Calculated properties

With DFT-r2SCAN, we obtain for Sr<sub>2</sub>MgAg<sub>3</sub>Ga<sub>4</sub> in P-4m2 a volume-normalized absorption cross section of a small nanosphere in water (400–700 nm) of 32 μm²/μm³ and a volume-normalized absorption cross section of a small nanosphere in water (700–1350 nm) of 3.8 μm²/μm³. With r²SCAN+rVV10, we obtain for C16H14Cu2I2N4S2 in P21/c a Bader volume averaged over Cu sites of 16.6 Å3, a Bader volume averaged over C sites of 9.5 Å3, a Bader volume averaged over N sites of 14.3 Å3, a Bader volume averaged over H sites of 6.0 Å3, a Bader volume averaged over S sites of 25.7 Å3 and a Bader volume averaged over I sites of 42.3 Å3. Calculations on V<sub>2</sub>GeN in P6<sub>3</sub>/mmc with DFT-r2SCAN yield a width of the energy range where the principal components of Re ε differ in sign of 0.00 eV and an average interband ε₂ between 800 and 2500 nm of 49. Calculations on In<sub>6</sub>S<sub>7</sub> in P2<sub>1</sub>/m with PBEsol-1/2 yield an electronic gap at the PBEsol-1/2 level of 0.90 eV. As measured, it has a band gap of 0.93 eV (optical band-edge spectroscopy). With DFT-r2SCAN, we obtain for Ca<sub>3</sub>As<sub>2</sub>O<sub>6</sub> in P2<sub>1</sub>/c a volume per atom of 15 Å^3/atom. With r²SCAN+rVV10, we obtain for PaBr<sub>11</sub> in P-1 a CBM effective mass of 9.00 m_0. Calculations on WMnPt<sub>14</sub> in P4/mmm with DFT-r2SCAN yield a Fermi-level DOS including spin-orbit effects of 0.95 per eV per atom and a cohesive energy with SOC of 5.40 eV/atom. Calculations on Rb<sub>2</sub>LiLuBr<sub>6</sub> in Fm-3m with r²SCAN with spin–orbit coupling yield a valence-band spin splitting Δ<sub>v</sub> of 0.00 meV, a spin-splitting coefficient α<sub>VB</sub> of 0.00 eV Å, a spin splitting of the conduction band of 0.00 meV and a conduction-band spin-splitting coefficient α of 0.00 eV Å. With DFT-r2SCAN, we obtain for SrO in P63/mmc a band center of the strongest IR absorption of 231 1/cm, a highest infrared intensity among the vibrational modes of 776 km/mol, a total intensity of the IR-active modes of 1227 km/mol and a wavenumber of the highest-lying longitudinal polar phonon of 477 1/cm. As measured, SrO (Fm-3m) has a zone-centre LO phonon of 472 cm⁻¹. Calculations on Ca<sub>2</sub>Au<sub>3</sub>Ga in Fmmm with DFT-r2SCAN yield a plasma frequency of 4.99 eV, an rms band velocity at the Fermi level of 6.68 ×10⁵ m/s, a resistivity–mean free path product (ρλ) of 15.1 ×10⁻¹⁶ Ω m², a lowest free-carrier plasma energy of 4.93 eV, a largest principal plasma frequency of 5.05 eV and a product of bulk resistivity and mean free path (ρ<sub>0λ</sub>) along the optimal axis of 13.8 ×10⁻¹⁶ Ω m². With r²SCAN with spin–orbit coupling, we obtain for free carriers (electrons) in PtSnSe<sub>4</sub> in C2/m (remark: The undoped crystal's own electrons and holes change the coefficient by 10 μV/K or more up to 10¹⁸ per cm³ at 600 K and up to 10¹⁹ at 900 K, and the second set's often at heavier doping and lower temperature too. Those values hang on the gap, and on giving electrons and holes the same relaxation time. r2SCAN usually makes a gap too narrow. HSE06 gives these bands a gap of 0.99 eV) a peak thermoelectric power factor per relaxation time at 300 K for a thermopower magnitude of 100 μV/K or more of 28 ×10¹⁰ W/(m K² s). Calculations on CaF2-type NiSi<sub>2</sub> (+3.6% biaxial strain in the (111) plane) with HSE12s yield a calculated energy gap of 0.0 eV. With r²SCAN+D3(BJ), we obtain for Pd<sub>3</sub>Sn<sub>2</sub>S<sub>2</sub> in R-3m a volume per atom of 19 Å^3/atom. With r²SCAN+rVV10, we obtain for RbIBr<sub>3</sub> in Pmmn a volume per atom of 36 Å^3/atom. With r²SCAN+rVV10 with HSE06 band edges, we obtain for RbTmO<sub>2</sub>(0001) [R-3m] deposited on SrAgP(10-12) [P6<sub>3</sub>/mmc] (remark: 4f levels left out) a valence band step from SrAgP to RbTmO<sub>2</sub> of -0.32 eV and a conduction band step from SrAgP to RbTmO<sub>2</sub> of 3.85 eV. Calculations on Sr<sub>4</sub>Hf<sub>3</sub>SnO<sub>12</sub> in P-1 (at 600 K) with DFT-r2SCAN yield a heat-carrier mean free path (median) of 11 nm, a median group speed of heat-conducting phonon modes of 2.8 km s⁻¹ and a median relaxation time of heat-carrying phonons of 3.6 ps.